Zn2GeSiSbP3 (P1); PET-MAD-S 1.6 (machine-learned potential); average volume per atom 21.3 A^3/atom
cubic elpasolite Cs2KMnF6; BLYP; average volume per atom 20.1 A^3/atom
Mg2RhSi2 (P4/mbm); DFT (r2SCAN); average volume per atom 16.1 A^3/atom
ZrCo2P2 (Fmmm); SevenNet-0 (machine-learned potential); average volume per atom 13.1 A^3/atom
Cd3HgSe4 (P-43m); DFT (PBEsol); average volume per atom 28.4 A^3/atom
La2GeMoO8 (I-4), +0.8% (001) biaxial strain; SevenNet-0 (machine-learned potential); average volume per atom 14.1 A^3/atom
LiNaCl2 (I-42d); DFT (r2SCAN); average volume per atom 24.3 A^3/atom
Ni4B3 (Pnma); MS2; average volume per atom 8.2 A^3/atom; vs experimental value: volume 8.36 Å³/atom (diffraction)
Ga2PN (P4/mmm), -2.4% biaxial strain in the (001) plane; LAK; average volume per atom 13.2 A^3/atom
Sc5CSe5 (C2/m); DFT (r2SCAN); average volume per atom 20.3 A^3/atom
SnSi2 (I4/mmm); PET-MAD-S 1.6 (machine-learned potential); average volume per atom 20.0 A^3/atom
Ca4YPd5 (P4/mmm); DFT (r2SCAN); average volume per atom 21.6 A^3/atom